Computed values

UBiTe (No. 129), under biaxial strain of +3% in the (001) plane by PET-OMat-S (machine-learned potential) -> cell volume per atom 31.2 Å^3/atom
CuRh2S2Se2 (Fd-3m), random alloy by DFT-r2SCAN -> cell volume per atom 18.1 Å^3/atom
NbMo₂CrN₄ (No. 156), P3m1 ordered phase, 14% dissimilar pairs by DFT-PBEsol -> cell volume per atom 9.5 Å^3/atom
Bi4SSe5 (C2/m) by DFT-r2SCAN -> cell volume per atom 30.7 Å^3/atom
ordered NiSe₁.₅S₀.₅ (No. 12) by r2SCAN+D3(BJ) -> cell volume per atom 17.2 Å^3/atom
sodium lutetium sulfide (NaLuS₂) (No. 166) by rev-vdW-DF2 -> cell volume per atom 21.4 Å^3/atom [experimental value: volume = 21.49 Å³/atom (293 K, diffraction)]
ZrSn₃S₇Te (No. 156), uniaxial strain ε = +1.6% along [11̄00] by r2SCAN+rVV10 -> cell volume per atom 24.4 Å^3/atom
Fe₆Ni₃Si₂Ge (No. 44) by PET-OMat-S (machine-learned potential) -> cell volume per atom 11.4 Å^3/atom
RbTbS₂ (No. 166) by DFT-r2SCAN -> cell volume per atom 27.6 Å^3/atom [experimental value: volume = 27.48 Å³/atom (293 K, diffraction)]
Mg2TiO4 (P-3m1) by MACE-MPA-0 (machine-learned potential) -> cell volume per atom 11.7 Å^3/atom
YFe2Ge2 (I4/mmm), +0.75% biaxial strain in the (001) plane by DFT-r2SCAN (remark: doubtful: it relaxed to a cell whose proportions differ from the given one's by over 8%) -> cell volume per atom 16.9 Å^3/atom
SrLaCo (No. 63) by MACE-MPA-0 (machine-learned potential) -> cell volume per atom 33.4 Å^3/atom
Pa₁₅NbN₁₆ (No. 229), non-spin-polarized by DFT-r2SCAN -> cell volume per atom 14.8 Å^3/atom
InVTe₃ (No. 166) by HSE06+D3 -> cell volume per atom 30.2 Å^3/atom
B2 YAu by RPBE -> cell volume per atom 24.1 Å^3/atom [experimental value: volume = 22.54 Å³/atom (diffraction)]
VRu₂Mg (No. 225), under an applied pressure of 10 GPa by DFT-HSE06 -> cell volume per atom 13.0 Å^3/atom
Ba2FeO3Br (P4/nmm) by r2SCAN+U+rVV10 -> cell volume per atom 18.6 Å^3/atom
indium monobismuthide (InBi) (No. 129) by DFT (LDA) -> cell volume per atom 28.5 Å^3/atom [experimental value: volume = 29.88 Å³/atom (diffraction)]
Sc₃ZnN (No. 221) by DFT-PBEsol -> cell volume per atom 16.5 Å^3/atom
SrZn₄Sn₃ (No. 123) by DFT-r2SCAN -> cell volume per atom 23.4 Å^3/atom
Mg₃InV₁₆O₃₆ (No. 1) by DFT-HSE06 -> cell volume per atom 11.7 Å^3/atom
Al₂B₆N₅P₃ (No. 156), uniaxial strain ε = -1% along [11̄00] by SevenNet-0 (machine-learned potential) -> cell volume per atom 9.2 Å^3/atom
Zn₁₁GaSn (No. 12) by DFT-r2SCAN -> cell volume per atom 15.9 Å^3/atom
ordered In₀.₂₅Ga₀.₇₅Sb₀.₇₅As₀.₂₅ (No. 160) by DFT-PBEsol -> cell volume per atom 28.5 Å^3/atom
Y4TeS2 (Cmcm) by r2SCAN+rVV10 -> cell volume per atom 24.5 Å^3/atom
ordered ZnHf₀.₅Ti₀.₅O₃ (No. 146) by N12 -> cell volume per atom 10.7 Å^3/atom
Na2CuSnCl6 (R3) by DFT-PBEsol -> cell volume per atom 23.5 Å^3/atom
Ca6HgI12 (R-3) by DFT-r2SCAN -> cell volume per atom 43.7 Å^3/atom
titanium(III) phosphide (TiP) (No. 194) by DFT-r2SCAN -> cell volume per atom 15.8 Å^3/atom
Cu3GeO4 (Pmn21) by DFT-r2SCAN -> cell volume per atom 11.5 Å^3/atom
titanium(IV) selenide (TiSe₂) (No. 166) by rev-vdW-DF2 -> cell volume per atom 23.6 Å^3/atom [experimental value: TiSe2 (P-3m1): volume = 21.60 Å³/atom (diffraction)]
Ru₄Cu₃Al₃ (No. 8), under biaxial strain of +0.8% in the (001) plane by DFT-PBEsol -> cell volume per atom 13.1 Å^3/atom